Computed values

O7 Sb2 Zn2 (C2/m)
functional: GGA-PBEsol
mass per unit volume: 5.117 g cm⁻³
average nearest-neighbor distance ⟨dNN⟩: 1.931 Å
unit cell dimension a: 6.223 Å
length of lattice vector b: 9.605 Å
c-axis lattice parameter: 5.289 Å
interaxial angle β in the conventional cell: 93.30 °

beta-GaSe (P63/mmc), (0001) surface
functional: r2SCAN+rVV10
surface IP: 5.7 eV
measured: GaSe (P-6m2): surface ionisation energy = 5.4 eV (ultraviolet photoemission in ultrahigh vacuum)

C2 Hf1 Ta3 (P6_3/mmc), neutral V_Hf, 48-atom cell, from the pure elements
functional: optPBE-vdW
remark: doubtful: it includes the strain energy of another functional's geometry
formation enthalpy: 2.7 eV

RuCo7 (Pmmm)
functional: r²SCAN
volume: 11 Å3/atom

Ag2 Ga1 Mg2 (C2/m)
functional: r²SCAN
EFG Vzz (Ga): 6.30 ×10²¹ V/m²
(Vxx − Vyy)/Vzz at the Ga site: 0.53
unsigned quadrupole coupling constant (QCC) of Ga: 26.0 MHz
highest-frequency Ga NQR line: 13.6 MHz

Zr2Ni9Zn (P4/mmm)
functional: r²SCAN
plasma frequency: 2.71 eV
rms band velocity at the Fermi level: 2.92 ×10⁵ m/s
ρ0 × λ: 23.4 ×10⁻¹⁶ Ω m²
lowest Drude plasma frequency: 2.31 eV
largest principal value of ωp: 2.89 eV
product of bulk resistivity and mean free path (ρ0λ) along the optimal axis: 19.9 ×10⁻¹⁶ Ω m²

Ca3 Ge4 Pt2 Rh2 (Immm), neutral Pt_Rh, 33-atom cell
functional: r2SCAN+D3(BJ)-ATM
near-Fermi-level density of states (DOS, window half-width ≈ 0.4 eV): 0.379 states/eV per atom

As4 Ga7 P2 Sb1 (R3m)
functional: HSE06
volume: 23 Å3/atom

RbTlGeOSe2 (C2/m)
functional: r2SCAN+rVV10
EFG Vzz (Ge): 8.89 ×10²¹ V/m²
(Vxx − Vyy)/Vzz at the Ge site: 0.36
unsigned quadrupole coupling constant (QCC) of Ge: 42.1 MHz
highest-frequency Ge NQR line: 6.95 MHz
EFG Vzz (O): -9.02 ×10²¹ V/m²
(Vxx − Vyy)/Vzz at the O site: 0.96

Ta2Mo (C2/m)
functional: GGA-PBEsol
remark: doubtful: it relaxed to a cell whose proportions differ from the given one's by over 8%
volume: 17 Å3/atom

C1 La1 (C2/m)
functional: r2SCAN+rVV10
K0: 35 GPa

Co2 O7 Pd2 (Fd-3m)
functional: r2SCAN+U
wavelength of the dip in R(λ): 610 nm
reflectivity at the bottom of the spectral dip: 23 %

CaFeSn(PO4)3 (R3c)
functional: r2SCAN+U
hole effective mass in the ab plane: 1.7 mₑ
c-axis hole effective mass: 9.1 mₑ

F2 La1 S2 Sb1 (Pmn2_1)
functional: r2SCAN+D3(BJ)
ΔHf: -2.4 eV per atom

Ga1 Mn2 Ni3 (C2/m)
functional: OFR2
largest local moment: 3.19 μB
saturation magnetization: 0.00 T
magnitude of the spin polarization at the Fermi level: 0.00 %
magnetic energy difference ΔE = E_other − EFM (lowest-energy other order): -64 meV per magnetic atom

(100)-oriented La1 Mg2 Ni1 surface (Cmcm), La1 Mg2 Ni1 termination above La1 Mg2 Ni1
functional: r²SCAN
average surface stress (fxx + fyy)/2 (positive in tension): 0.7 N/m

RbWO(P2O7) (P21/c)
functional: r2SCAN+U
convex hull distance ΔE_hull: 0.0 meV atom⁻¹
mass per unit volume: 4.24 g cm⁻³

CdAl4Sb4S (R3m)
functional: r2SCAN and r2SCAN+rVV10
optical dielectric constant: 9.19
ε_ion: 2.13
refractive index: 3.03
birefringence: 0.010
below-gap reflectance: 0.254
electronic polarizability αe: 49.5 Å³ per formula unit

Cu2HgSiSe4 (I-42m), at 300 K
functional: r²SCAN
phonon frequency below which 50% of the heat is carried for a grain size of 100 nm: 35 cm^-1
phonon frequency below which 90% of the heat is carried for a grain size of 100 nm: 86 cm^-1

Ag5 Ga2 Zn4 (C2/m)
functional: r²SCAN
avg. Bader vol. (Ag): 17.6 Å^3
avg. Bader vol. (Zn): 13.8 Å^3
avg. Bader vol. (Ga): 16.0 Å^3

Ag2 B1 F1 O2 (Cmcm), electron carriers
functional: HSE06+SOC
(S²σ/τ)_max at T = 300 K: 3.9 ×10¹⁰ W/(m K² s)
(S²σ/τ)_max at T = 600 K: 11 ×10¹⁰ W/(m K² s)
(S²σ/τ)_max at T = 900 K: 20 ×10¹⁰ W/(m K² s)

Cu1 Hf1 Ti4 (P4/mmm)
functional: r²SCAN
ρλ product along the least favorable axis: 17.0 ×10⁻¹⁶ Ω m²

S4 Th1 U3 (Cmmm)
functional: r²SCAN
theoretical band gap in the presence of spin-orbit coupling: 0.00 eV

Mg1 Pd2 Sc3 (P4/mmm), on the lattice of Sc3Pd2Zn
functional: GGA-PBEsol
Drude plasma energy ħω_p averaged over directions: 4.299 eV
basal-plane Drude plasma energy ħω_p: 4.910 eV
unscreened plasma frequency along c: 2.688 eV
directionally averaged resistivity–mean free path product: 11.43 10⁻¹⁶ Ω m²
basal-plane ρλ: 9.065 10⁻¹⁶ Ω m²
ρλ product along [001]: 23.84 10⁻¹⁶ Ω m²